Task: estimate the DFT (r2SCAN) result for GaVMn$_2$ (Fm-3m).
Answer: rigidity modulus 67 GPa and modulus of elasticity in tension 165 GPa

Task: estimate the DFT (r2SCAN) result for Hg2AuGaO4 (P2/m).
Answer: atomic volume 15.0 Å3/atom

Measurements on MgGa2O4 (Fd-3m) find a thermal conductivity of 16.26 W/(m K) (spinel, single crystal, 298 K).
Q: What does DFT-PBEsol give for spinel magnesium gallate (Fd-3m)?
A: The minimum optical phonon frequency ω$_{min}$ at the Γ point (imaginary modes negative) is 132.6 cm-1, the average κ$_L$ at room temperature is 21.23 W m⁻¹ K⁻¹ and the lattice thermal conductivity (κ$_{xx}$ + κ$_{yy}$ + κ$_{zz}$)/3 at room temperature with one isotope per element is 21.45 W m⁻¹ K⁻¹.

Task: estimate the DFT (r2SCAN) result for TaZrC2 (P-6m2).
Answer: product of resistivity and electron mean free path in the ab plane 11.88 10⁻¹⁶ Ω m² and c-axis resistivity scaling figure of merit (ρ$_{0λ}$) 10.18 10⁻¹⁶ Ω m²

Task: estimate the r2SCAN+rVV10 result for magnesium tellurite (MgTeO$_3$) (P6$_3$22).
Answer: theoretical density 4.53 g/cc, E$_{compound}$ − E$_{competing}$ phases 25 meV/atom and E$_{coh}$ per atom 4.51 eV/atom

Q: What does PET-OMat-S (machine-learned potential) give for Ir2CS (P63/mmc) (remark: without LO-TO splitting)?
A: The maximum zone-center phonon frequency (no LO-TO splitting) is 398 cm-1.

In experiments on SnSb (Fm-3m), the density is 6.94 g/cm³ (B1) and a = 6.142 Å (cubic B1).
Q: What does DFT-PBEsol give for NaCl-type tin antimonide?
A: The theoretical density is 7.073 g/cc, the mean nearest-neighbour distance is 3.045 Å, the unit-cell edge length a is 6.090 Å and the avg. NN distance at the Sn site (6 neighbors) is 3.045 Å.

Q: What does r2SCAN+D4 give for CuTeSeCl (P21/c)?
A: The atomic volume is 25.3 Å3/atom.

Q: What does DFT (r2SCAN) give for magnesium hexafluorozirconate (MgZrF$_6$) (R-3)?
A: The theoretical density is 3.12 g/cc, the E$_{compound}$ − E$_{competing}$ phases is -3 meV/atom and the E$_{coh}$ per atom is 5.55 eV/atom.

Q: What does DFT (r2SCAN) give for BiPbScTh (R3m)?
A: The heat of formation is -0.64 eV/atom.

Task: estimate the DFT (r2SCAN) result for RuMg$_2$Ge (P6$_3$/mmc).
Answer: heat of formation -0.26 eV/atom

Q: What does r2SCAN+rVV10 give for niobium oxide dichloride (NbOCl$_2$) (Pmn2$_1$)?
A: The theoretical density is 3.71 g/cc, the E$_{compound}$ − E$_{competing}$ phases is -37 meV/atom and the E$_{coh}$ per atom is 5.19 eV/atom.

Task: estimate the DFT (r2SCAN) result for NaKGeF$_6$ (P4/nmm).
Answer: theoretical density 3.01 g/cc and E$_{coh}$ per atom 4.19 eV/atom

Q: What does DFT-PBEsol give for RbPaSe3 (Pm-3m)?
A: The theoretical density is 5.68 g/cc.

Task: estimate the DFT (r2SCAN) result for Lu2ScCoC4 (Immm).
Answer: atomic volume 11.9 Å3/atom

Q: What does DFT (r2SCAN) give for Sr$_2$AsF (I-42d)?
A: The heat of formation is -2.19 eV/atom.

Task: estimate the PET-OMAD-S (machine-learned potential) result for rock salt yttrium bismuthide (Fm-3m).
Answer: atomic volume 30.3 Å3/atom

Q: What does PBEsol+DMFT at 600 K give for manganese titanate (MnTiO$_3$) (Pnma)?
A: The magnetic-ion character at the poorer band edge in DMFT, set to 0 if gapless or if a wide band determines the gap is 1 % and the site-averaged persistent magnetic moment μ_Mn in DMFT is 4.8 Bohr magnetons.

In the lab, BP (F-43m) shows a smallest direct gap of 4.25 eV (film, photo- and electroreflectance).
Q: What does GW (G₀W₀@PBEsol) give for zinc blende boron phosphide (F-43m) (uniaxial strain ε = +1.2% along [111])?
A: The calculated smallest direct gap is 4.104 eV.

Q: What does r2SCAN+U give for Co3F8 (P2)?
A: The heat of formation is -2.15 eV/atom.

Q: What does DFT-PBE give for BeCoB (Cmcm)?
A: The atomic volume is 7.8 Å3/atom.

As measured, MgCO3 (R-3c) has a volume of 9.31 Å³/atom (diffraction).
Q: What does PET-MAD-S 1.6+D3(BJ) (machine-learned potential) give for magnesite (MgCO3) (R-3c)?
A: The atomic volume is 9.2 Å3/atom.

Measurements on CdIn2Se4 (I-4) find a band gap of 1.3 eV (β, indirect, absorption edge).
Task: estimate the DFT-PBEsol result for defect chalcopyrite cadmium indium selenide (I-4).
Answer: calculated energy band gap 0.85 eV

Q: What does PET-OMat-S (machine-learned potential) give for BeCd$_2$SeTe$_2$ (I-4m2)?
A: The Hill shear modulus is 19.66 GPa, the E$_{VRH}$ is 51.36 GPa, the elastic stiffness coefficient c$_{11}$ is 72.77 GPa, the elastic stiffness coefficient c$_{12}$ is 20.72 GPa, the elastic stiffness coefficient c$_{13}$ is 36.24 GPa and the elastic stiffness coefficient c$_{33}$ is 66.94 GPa.